DFT results

compound	space group	system	experiment	functional	remark	result
bilayer with PdS$_2$ on top of WTeSe	-	-	-	HSE06 with r²SCAN's spin-orbit shift	-	computed lower sheet's gap 1.49 eV; computed upper sheet's gap 2.21 eV
rhombohedral Ba$_3$Cr$_2$O$_6$ (barium chromium oxide)	No. 167	-	-	r²SCAN+U	-	electrons per atom (filled shells, Ba 5p) 5.8; band centre from the valence band top (filled shells, Ba 5p) -11.64 eV; electrons per atom (filled shells, Cr 3d) 4.1; band centre from the valence band top (filled shells, Cr 3d) -2.06 eV; electrons per atom (filled shells, O 2p) 5.2; band centre from the valence band top (filled shells, O 2p) -2.65 eV
K2UPuO6	Fm-3m	-	-	r²SCAN	-	energy above hull 41 meV/atom; cohesive energy 5.78 eV/atom; density 6.84 g/cm³; formation energy with spin-orbit coupling -3.072 eV/atom
hexagonal Sc$_3$RuIn$_3$Si$_2$ (scandium ruthenium indium silicide)	No. 189	-	-	r²SCAN	-	absorption of a small sphere in water (400 to 700 nm) 9.5 μm²/μm³; absorption of a small sphere in water (700 to 1350 nm) 4.3 μm²/μm³
orthorhombic La-Ru-Ga compound LaRuGa$_4$	No. 51	-	-	r²SCAN	metallic, and in good metals electrons carry most of the heat	bulk over shear modulus 1.90; longitudinal sound speed 4.61 km/s; transverse sound speed 2.56 km/s; mean sound speed 2.85 km/s; Debye temperature 318 K; minimum lattice thermal conductivity 0.76 W/(m K)
monoclinic MnV(PO$_4$)$_2$	No. 11	-	-	r²SCAN+U	-	electron mass (normal to the bc plane) 2.8 m_e; electron mass (along b) 7.9 m_e
C13H13AgN4O3S	P-1	(10-1) facet, terminated by 2 H over C2H and C3H, from the bulk band edges	-	r²SCAN+rVV10	-	surface ionization energy 5.1 eV
AlP (110) grown on CaCl$_2$ (110), lattice match 2	-	-	-	r²SCAN+rVV10 with HSE06 band edges	-	valence offset (film less substrate) 2.81 eV; conduction offset (film less substrate) -1.97 eV
orthorhombic GdUTe$_6$ (gadolinium uranium telluride)	No. 38	-	-	r²SCAN+rVV10	-	sizes of spin moments (with spin-orbit coupling, Gd) 7.04 μB; sizes of spin moments (with spin-orbit coupling, U) 2.39 μB; net spin moment (with spin-orbit coupling) 2.40 μB per formula unit
cubic Fe-Pt compound Fe$_3$Pt	No. 225	(211) surface	-	r²SCAN	-	surface energy 2.3 J/m2
monoclinic Hf$_5$SnSb$_2$ (hafnium tin antimonide)	No. 15	-	-	MS-PBEl	-	density of states within about 0.4 eV of the Fermi level 0.702 states/eV per atom
FeCo2Al	P4/mmm	-	CoFe0.5Al0.5 (Pm-3m): ordered moment = 2.68 μB (film, 10 nm, for Fe, 300 K, XMCD sum rules)	r²SCAN	-	density of states within about 0.2 eV of the Fermi level 0.229 states/eV per atom; mean Fermi velocity 5.774 10⁵ m/s; spin polarisation near the Fermi level 60.25 %; largest spin moment on one atom 2.929 μB
trigonal Ba$_2$(BO$_3$)Br	No. 164	Se substituting for Br	-	r²SCAN with HSE06 band edges	further charges may be stable	transition level above valence band (0/-1) 1.39 eV; transition level below conduction band (0/-1) 3.50 eV
tetragonal Sc-Zr-Ru-Cu compound ScZrRuCu	No. 99	-	-	MACE-MPA-0 (machine-learned potential)	-	lowest optical phonon at the zone centre (negative if imaginary) 99.89 cm⁻¹
triclinic Tl$_2$Ni(H$_2$P$_2$O$_7$)$_2$·2H$_2$O	No. 2	-	-	r²SCAN+U+rVV10	without LO-TO splitting	highest zone-center phonon 3397 cm-1
calcium lanthanum gold silicide CaLaAuSi3	Fmmm, orthorhombic	-	-	r²SCAN	-	mean interband ε2 from 800 to 2500 nm 15
BiSe2	C2/m	electrons	-	HSE06 with spin–orbit coupling	-	Seebeck coefficient at 300 K (doping 1e+18 per cm³) -322 μV/K; Seebeck coefficient at 300 K (doping 1e+19 per cm³) -140 μV/K; Seebeck coefficient at 300 K (doping 1e+20 per cm³) -41 μV/K
CoRh4Zn2Ge	P4/mmm	-	-	r²SCAN	-	reflectance (450 nm) 55 %; reflectance (550 nm) 55 %; reflectance (633 nm) 58 %; reflectance (650 nm) 58 %
orthorhombic Ag-Zn compound Ag$_3$Zn$_4$	No. 71	-	-	r²SCAN	-	resistivity times mean free path along worst axis 10.5 ×10⁻¹⁶ Ω m²
monoclinic AgNiS$_4$ (silver nickel sulfide)	No. 13	-	-	r²SCAN	-	magnetic moment 0.0 μB/atom
HgCd2Se2S	Cmc21	at 300 K	-	r²SCAN+rVV10	-	lattice thermal conductivity (a) 0.93 W/(m K); lattice thermal conductivity (b) 0.85 W/(m K); lattice thermal conductivity (c) 1.1 W/(m K)
rhombohedral Ca$_2$Zr$_7$O$_{16}$ (calcium zirconium oxide)	No. 148	(01-12) surface, top layer O, then O and Zr	-	r²SCAN	-	surface energy 1.5 J/m2
rhombohedral MgSiB	No. 160	-	-	r²SCAN	-	wavelength (dip in reflectance) 650 nm; reflectance (dip in reflectance) 29 %
beta-TeO$_3$	-	at 4 GPa	TeO3 (VF3-type rhombohedral (phase I, beta-TeO3), R-3c) at ambient pressure: band gap = 3.25 eV (powder)	HSEsol	-	computed band gap 3.1 eV
PbSn3Br8	R-3m	-	-	r²SCAN with spin–orbit coupling	-	valence spin splitting 0.00 meV; valence spin splitting coefficient α 0.00 eV Å; conduction spin splitting 0.00 meV; conduction spin splitting coefficient α 0.00 eV Å
(Sr$_{0.125}$Ca$_{0.875}$)$_2$SiO$_4$	No. 14	chemically disordered alloy	-	HSE	-	computed band gap 6.5 eV
orthorhombic AgInSe$_2$	-	-	-	HSE06 with spin–orbit coupling	-	undoped conductivity over relaxation time (600 K) 0.00023 ×10¹⁸ per Ω m s; undoped conductivity over relaxation time (900 K) 0.011 ×10¹⁸ per Ω m s
Ca3Sb2	Pnma	-	-	r²SCAN+rVV10	-	electrons per atom (filled shells, Sb 5s) 1.8; band centre from the valence band top (filled shells, Sb 5s) -8.17 eV; electrons per atom (filled shells, Sb 5p) 5.0; band centre from the valence band top (filled shells, Sb 5p) -1.25 eV
tetragonal Rb$_2$CuAuBr$_2$Cl$_4$	No. 139	-	-	r²SCAN with spin–orbit coupling	-	valence spin splitting 0.00 meV; valence spin splitting coefficient α 0.00 eV Å; conduction spin splitting 0.00 meV; conduction spin splitting coefficient α 0.00 eV Å
tetragonal Ag$_4$ZrSe$_4$ (silver zirconium selenide)	No. 121	-	-	r²SCAN	signs depend on the cell's orientation	second-harmonic coefficient (d14) 27.6 pm/V
tetragonal Ru-Ir-Cu compound RuIr$_2$Cu	No. 123	-	-	r²SCAN	-	quadrupole coupling size (Cu) 4.29 MHz; highest NQR line (Cu) 2.14 MHz
monoclinic Ca-Ir-Zn-In compound Ca$_2$Ir$_2$ZnIn$_3$	No. 8	-	-	r²SCAN	-	field gradient Vzz (Zn) 4.93 ×10²¹ V/m²; field gradient's asymmetry (Zn) 0.22; quadrupole coupling size (Zn) 14.5 MHz; highest NQR line (Zn) 4.32 MHz